First-principles data

We ran DFT (PBEsol) on Nb6Mn4AgPd (I4/mmm) and found that its calculated energy gap is 0.00 eV.

When Mo2SeS3 (alloy, P63/mmc) is measured, the optical gap is 1.79 eV (1 layer, photoluminescence). We ran GW (G0W0 from r2SCAN) on Mo2SeS3 (P-6m2) and found that its calculated Eg^dir is 1.32 eV, its quasiparticle residue at the top of the valence band is 0.75, its quasiparticle weight at the conduction band minimum is 0.74, its calculated band gap with SOC is 1.22 eV and its calculated min. direct gap (incl. SOC) is 1.22 eV.